DFT results

Calculations on Mg2MnAsO6 [P1] (at 600 K) with r²SCAN+U yield an upper cut-off frequency enclosing 50% of the integrated spectral thermal conductivity κ(ω) of 103 cm-1 and an upper cut-off frequency enclosing 90% of the integrated spectral thermal conductivity κ(ω) of 244 cm-1. Calculations on Fe3W [Immm, #71] with r2SCAN yield an unscreened intraband plasma energy of 4.64 eV, a lowest principal unscreened plasma frequency of 4.30 eV, a lowest volume plasmon energy Ep of 17.33 eV, a solar absorptivity of the opaque material of 41 %, a VLT (10 nm film) of 16 % and an energy width ΔE of the hyperbolic window of 0.00 eV. With r2SCAN, we obtain for Cu2PS3 [Imm2, #44] an interband part of Im ε(ω) at a photon energy of 0.5 eV of 4.9, an interband part of Im ε(ω) at a photon energy of 0.75 eV of 7.8, an interband part of Im ε(ω) at a photon energy of 1 eV of 3.9, an interband part of Im ε(ω) at a photon energy of 1.25 eV of 2.6, an interband part of Im ε(ω) at a photon energy of 1.5 eV of 2.9 and an interband part of Im ε(ω) at a photon energy of 2 eV of 1.5. With r²SCAN+U, we obtain for Mn3Mg2O8 [R-3m, #166] an energy above the hull (EAH) of 0.0 meV/atom and a crystal density of 4.29 g/cm³. Calculations on RbAlS2O8 [C2/m, #12] with r2SCAN yield a me* of 0.54 mₑ. Calculations on Al4CrHf [Pmma, #51] with r2SCAN yield a C44 of 46.4 GPa, a C55 of 57.6 GPa and a C66 of 73.4 GPa. Calculations on MoP2(021) [Cmc2_1] grown on Ag(111) [Fm-3m] with r²SCAN+rVV10 yield a work per unit area to separate the interface into two free surfaces of 1.86 J/m², a shortest distance across the interface of 2.35 Å and a contact potential difference of 0.24 eV. With GAM, we obtain for A15 V3Ge a volume per atom of 13.3 A^3/atom. Experiment gives it a volume of 13.65 Å³/atom (diffraction). Calculations on CoRh [Pm-3m, #221] with PBEsol (remark: without LO-TO splitting) yield a maximum zone-center phonon frequency (no LO-TO splitting) of 202 cm-1. With PBEsol+D3(BJ), we obtain for Rb2SCl6 [Fm-3m, #225] (-0.5% uniaxial strain along [111]) a min. optical phonon freq. at Γ (imag. as negative) of 61.92 cm-1, an average electronic part of the relative permittivity of 4.106, a mean long-wavelength refractive index of 2.026 and an optical anisotropy Δn (ne − no) of 0.007. Calculations on ScLa3Sr3Se8 [R-3m, #166] with r²SCAN+rVV10 yield a formation energy per atom of -2.23 eV per atom. Calculations on Zn2PtSc3 [P-3m1, #164] with PBEsol yield a ρλ perpendicular to the c-axis of 11.73 10⁻¹⁶ Ω m², a ρ0 × λ (∥ c) of 16.73 10⁻¹⁶ Ω m², a polycrystalline Poisson's ratio ν (Hill average) of 0.315, a longitudinal sound speed in the polycrystalline material of 4.754 km/s, a transverse wave speed cT in a polycrystalline solid of 2.469 km/s and a θD^el of 316.2 K. Calculations on Be2CdSe3 [Fdd2, #43] with r2SCAN yield a highest thickness-shear piezoelectric coupling K² of 0.1 %, a maximum e31,f of 0.05 C/m2 and a highest figure of merit for piezoelectric energy harvesting of 0.04 GPa. Calculations on Rb2PoCl6 [Fm-3m] with PBEsol (remark: without LO-TO splitting) yield a maximum zone-center phonon frequency (no LO-TO splitting) of 290 cm-1. Calculations on 119Sn Mössbauer spectroscopy of SnBaSiS4 [P2_1/m, #11] with r²SCAN+rVV10 yield a chemical isomer shift of tin relative to SnO2 or CaSnO3 of 3.74 mm/s, a quadrupolar splitting for Sn of -1.07 mm/s, a main component Vzz of the EFG tensor at Sn of 11.6 ×10²¹ V/m² and an EFG asymmetry parameter η at the Sn site of 0.82. Calculations on SnZnAu5 [P4/mmm, #123] with r2SCAN (remark: elastically unstable) yield a C11 of 133 GPa, a C12 of 87.4 GPa, a C13 of 104 GPa, a C33 of 123 GPa, a C44 of 6.6 GPa and a C66 of -14.0 GPa.